Calculated properties

According to r²SCAN, Ta5C3P2 in R-3m, #166 (uniaxial [0001] strain of +3%) has a cell volume per atom of 13.0 Å³/atom.

According to r²SCAN, intermetallic Fe2Co in Cmcm, #63 has a cell volume per atom of 11.5 Å³/atom.

At the r²SCAN level, CdCu2GeSe2S2 in Fmm2, #42 shows a cell volume per atom of 21.4 Å³/atom.

At the r²SCAN level, chalcopyrite copper aluminum diselenide shows a cell volume per atom of 21.6 Å³/atom. In the lab, it shows a volume of 21.54 Å³/atom (diffraction).

According to HSE06, intermetallic CuAuSn in I4/mmm, #139 (+1% (001) biaxial strain) has a cell volume per atom of 18.5 Å³/atom.

According to r²SCAN, sodium palladium fluoride (Na3Pd5F12) in C2/m, #12 has a cell volume per atom of 14.2 Å³/atom.

According to r2SCAN+rVV10, intermetallic Sr2MgPt in R3m, #160 has a cell volume per atom of 34.6 Å³/atom.

At the r²SCAN level, CmWN3 in Ama2 shows a cell volume per atom of 15.5 Å³/atom.

At the PET-OMat-S (machine-learned potential) level, nickel gold telluride (Ni2AuTe6) in P-31m, #162 shows a cell volume per atom of 24.2 Å³/atom.

At the r²SCAN level, CaRh5 in P6/mmm shows a cell volume per atom of 16.8 Å³/atom.

At the r²SCAN level, Cs2ZnTiS4 in Fddd shows a cell volume per atom of 31.4 Å³/atom.

According to r²SCAN, intermetallic Zr2PdZn in P4/mmm, #123 has a cell volume per atom of 18.4 Å³/atom.